First-principles data

Nb2Sn2S7Se (P3m1) / rVV10 (remark: without LO-TO splitting) / highest Γ-point phonon frequency: 355 cm^-1
La8Ir3Pt2 (P-1) / DFT-r2SCAN / mean atomic volume: 30.7 A^3/atom
La3Co (Pnma) / DFT-PBEsol / formation energy from the elements: -0.09 eV/atom
RbLiU2Se5 (I4/mcm) / r²SCAN+rVV10 / Rb 4p PDOS per atom integrated over occupied states: 6.0 / Rb 4p-band center vs. VBM (occupied states): -10.86 eV / U 6d PDOS per atom integrated over occupied states: 2.4 / U 5f PDOS per atom integrated over occupied states: 2.9 / U 5f-band center vs. VBM (occupied states): -0.88 eV / Se 4p PDOS per atom integrated over occupied states: 4.6
VF4 (Pbam) / r²SCAN+U+rVV10 shifted to the HSE06 gap / refractive index extrapolated to infinite wavelength: 1.68 / optical dielectric constant: 2.81 / refractive index at a wavelength of 589 nm: 1.70 / long-wavelength refractive-index anisotropy: 0.085 / birefringence value (Δn) at λ = 589 nm: 0.094 / Abbe coefficient: 37
ScHfN2 (I41/amd) / DFT-r2SCAN / ρph(300 K) along the best-conducting direction (r2SCAN): 10.59 μΩ cm
Rb2UI5Cl (I4mm) / r²SCAN+U shifted to the HSE06 gap / ordinary refractive index at 589 nm: 1.95 / refractive index at 589 nm for light polarized along c: 1.89
calcite-type ScBO3, temperature: 300, grain: 20 / Boltzmann equation in PET-MAD, on a structure that the potential relaxed and DFT didn't / average lattice thermal conductivity at 300 K from the Boltzmann transport equation with a machine-learned potential: 16.42 W/m·K / MLIP-BTE lattice thermal conductivity κL in the best-conducting direction at 300 K: 17.06 W/m·K / smallest eigenvalue of κ_lat (ML potential, phonon BTE, T = 300 K): 16.10 W/m·K / max/min LTC anisotropy at 300 K (MLIP-BTE): 1.06 / directionally averaged lattice thermal conductivity κL of the isotopically pure crystal at 300 K from the phonon BTE with an ML potential: 16.58 W/m·K / average fractional linewidth Γ/ω at T = 300 K from the phonon BTE with an ML potential: 1.25 % [experiment: thermal conductivity = 23 W/(m K) (along c, 300 K, absolute steady-state longitudinal heat flow)]
α-AlF3, point defect V_{F} / DD-RSH-CAM / ZPL position for hole capture by a center of charge 0: 10.91 eV / Franck–Condon relaxation energy on hole trapping by the 0 charge state: 2.88 eV / mean phonon energy Eph for capture of a hole by the 0 charge state: 65 meV / S (Huang–Rhys, lower bound) for h⁺ capture at q = 0: 44.2 / classical nonradiative hole-trapping barrier (defect charge 0 before capture): 5.58 eV / PL peak position for radiative hole capture by the 0 charge state: 8.02 eV
Ca3W3N5 (P-1) / DFT-r2SCAN / second-order elastic constant C24: -4.4 GPa / second-order elastic constant C25: -16.6 GPa / second-order elastic constant C26: 14.8 GPa / second-order elastic constant C34: -8.2 GPa / second-order elastic constant C35: 7.7 GPa / second-order elastic constant C36: -11.9 GPa
Ge0.90625Sn0.09375/ZnS0.5Se0.4375Te0.0625 on GaAs(110) / HSE06 + spin-orbit coupling (remark: this method failed a lab check: barrier for electrons) / conduction band discontinuity ΔEc (positive if higher in ZnS0.5Se0.4375Te0.0625): 0.179 eV
Pd6In2Te (P-62m) / DFT-r2SCAN / interband ε2 at 0.5 eV: 51 / interband ε2 at 0.75 eV: 43 / interband ε2 at 1 eV: 46 / interband ε2 at 1.25 eV: 39 / interband ε2 at 1.5 eV: 28 / interband ε2 at 2 eV: 22
TiOBr (Pmmn) / MS2 / formation energy from the elements: -2.30 eV/atom
Mg3Al14O24 (Cm) / DFT-r2SCAN / αe: 1.66 / electron-polaron binding energy Eb: 168 meV / electron polaron mass: 0.55 mₑ / Fröhlich coupling constant α for holes: 10.4 / effective longitudinal optical phonon frequency: 99 meV
RuAl(100) on top of InSe(0001) (P-6m2) / r²SCAN+rVV10 (remark: this method failed a lab check: work of separation) / work of separation: 1.85 J m⁻²
Y2Mo4O15 (P21/c), interstitial H / DFT-HSE06 (remark: further charges may be stable) / charge-state transition level (1+/0) referenced to the VBM: 3.51 eV / charge-state transition level (1+/0) under the CBM: 1.29 eV